Calculated properties

We ran PBE0 on tetragonal Ga5P3As2 (#119) (at the lattice parameters of In5P3As2) and found that its calculated E_g^dir is 0.490 eV. Measurements on GaP0.6As0.4 (alloy, F-43m) find a smallest direct gap of 2.16 eV (polycrystal, 1e+17 carriers per cm³, 300 K, electroreflectance).
We ran HSE06+D3 on a 2D form of monoclinic gallium monochloride (#12) (3L) and found that its calculated E_g^dir is 1.475 eV and its hole effective mass (harmonic mean over directions) is 0.141 mₑ.
When rhombohedral CdBi2S4 (#166) (+1.5% uniaxial deformation along [1-100], cell otherwise fixed) is calculated with rev-vdW-DF2, the calculated E_g^dir is 0.740 eV.
When rhombohedral CsIrS2 (#166) is calculated with r²SCAN, the calculated E_g^dir is 1.690 eV.
We ran HSE06 on monoclinic YScGe2O7 (#5) ((001) plane strained biaxially by -2.4%) and found that its calculated E_g^dir is 6.149 eV, its strain energy is 9.920 meV atom⁻¹ and its ⟨σ_∥⟩ (tension positive) is -5.135 GPa.
When rhombohedral InAlPAs (#160) ((0001) plane strained biaxially by +2%) is calculated with HSE06, the calculated E_g^dir is 1.803 eV.
We ran HSE06 on Ag2HgGeS2Te2 (C2) and found that its calculated E_g^dir is 0.739 eV.
We ran SCAN+rVV10 on trigonal silver thiogallate (#156) (under uniaxial strain of +1.5% in the [11-20] direction) and found that its calculated E_g^dir is 1.325 eV. When unstrained AgGaS2 (chalcopyrite, I-42d) is measured, the band gap is 2.64 eV.
When orthorhombic MgB2C2 (#58) is calculated with WC, the calculated E_g^dir is 1.778 eV.
When orthorhombic Mg4SSe3 (#25) is calculated with HSE06, the calculated E_g^dir is 3.655 eV, the shear modulus (VRH average) is 18.32 GPa, the Hill-averaged Young's modulus is 49.11 GPa, the Hill-averaged Poisson ratio is 0.340, the polycrystalline longitudinal sound velocity is 5.030 km s⁻¹ and the shear sound speed (polycrystalline) is 2.474 km s⁻¹.
When In2B2AsP3 (Pm) is calculated with HSE06, the calculated E_g^dir is 0.790 eV.
We ran HSE06 on a 2D form of rhombohedral GeBi2S4 (#166) (1-layer-thick film) and found that its calculated E_g^dir is 1.645 eV and its hole effective mass (harmonic mean over directions) is 1.050 mₑ.
We ran GW (G₀W₀@PBEsol) on monoclinic tin sesquioxide (#12) and found that its calculated E_g^dir is 2.969 eV.
We ran TASK on tetragonal Ga2AlN3 (#119) (under uniaxial strain of +0.8% in the [110] direction) and found that its calculated E_g^dir is 3.568 eV. Experimentally, Ga2AlN3 (alloy, P63mc) has a band gap of 4.09 eV (film, photoluminescence peak).
We ran HLE17 on tetragonal Ca2TeF2 (#139) and found that its calculated E_g^dir is 2.839 eV.
We ran HSE06 on rhombohedral NaLuSe2 (#166) and found that its calculated E_g^dir is 3.944 eV.
We ran HISS on tetragonal Lu2NBi (#129) (external pressure of 4 GPa) (remark: doubtful: the k-points may have missed a band edge, or a crossing of bands) and found that its calculated E_g^dir is 0.240 eV.
We ran r²SCAN on orthorhombic silicon disulfide (under uniaxial strain of +1% in the [001] direction) and found that its calculated E_g^dir is 3.683 eV.
We ran PBEsol+D3 on Al2AsSb (P3m1) (+0.5% biaxial strain in the (0001) plane) and found that its calculated E_g^dir is 0.297 eV.
We ran PBEsol on CdAl4Sb4S (R3m) and found that its calculated E_g^dir is 0.565 eV.
We ran HSE06 on rhombohedral cadmium cyanamide (#166) ((11-20) plane strained biaxially by +3%) and found that its calculated E_g^dir is 3.517 eV.
When Li6YLuP4 (C2/m) (on the lattice of Li6YLuAs4) is calculated with HSE06, the calculated E_g^dir is 0.981 eV.
When InGa2AlP4 (I-42m) is calculated with r²SCAN, the calculated E_g^dir is 1.928 eV.
We ran LDA on monoclinic C6H9N3S2 (#4) ((001) plane strained biaxially by +1.2%) and found that its calculated E_g^dir is 1.895 eV.